Simulation summary

We ran DFT-r2SCAN on BaMg<sub>13</sub> (space group Fm-3c, cubic) and found that its bulk modulus B<sub>0</sub> is 34 GPa. When Mn3(AsO4)2 (space group P21/c) is calculated with r²SCAN+U, the bulk modulus B<sub>0</sub> is 80 GPa. When Ag<sub>3</sub>P<sub>11</sub> (space group Cm, monoclinic) is calculated with DFT-r2SCAN, the bulk modulus B<sub>0</sub> is 59 GPa. We ran DFT-HSE06 on Cd<sub>3</sub>NbAu<sub>4</sub> (space group P4/mmm, tetragonal) and found that its bulk modulus B<sub>0</sub> is 118 GPa. We ran DFT-r2SCAN on RhAgSn<sub>4</sub> (space group I4/mcm, tetragonal) and found that its bulk modulus B<sub>0</sub> is 83 GPa. We ran SevenNet-0 (machine-learned potential) on Y5SbAs4 (space group Immm) and found that its bulk modulus B<sub>0</sub> is 70 GPa. When magnesite (MgCO3) (space group R-3c) (at 10 GPa) is calculated with DFT-r2SCAN, the bulk modulus B<sub>0</sub> is 167 GPa. As measured, MgCO3 (calcite type, R-3c) at ambient pressure has a bulk modulus of 112 GPa (acoustic measurement). When TiSe (space group P-6m2) is calculated with DFT-r2SCAN, the bulk modulus B<sub>0</sub> is 123 GPa. When Mn<sub>3</sub>Sn (space group P6<sub>3</sub>/mmc, hexagonal) is calculated with r²SCAN+D3, the bulk modulus B<sub>0</sub> is 73 GPa. When Mn3Sn (P63/mmc) is measured, the bulk modulus is 64.5 GPa (hexagonal kagome, antiferromagnetic, single crystal, 300 K, resonant ultrasound spectroscopy). When YTi<sub>2</sub>Ge<sub>4</sub> (space group Immm, orthorhombic) is calculated with PET-OMAD-S (machine-learned potential), the bulk modulus B<sub>0</sub> is 97 GPa. When Th<sub>3</sub>Pt<sub>3</sub>Sb<sub>4</sub> (space group I-43d, cubic) is calculated with DFT-r2SCAN, the bulk modulus B<sub>0</sub> is 121 GPa. We ran DFT-r2SCAN on LiGaCr<sub>4</sub>Se<sub>8</sub> (space group F-43m, cubic) and found that its bulk modulus B<sub>0</sub> is 66 GPa.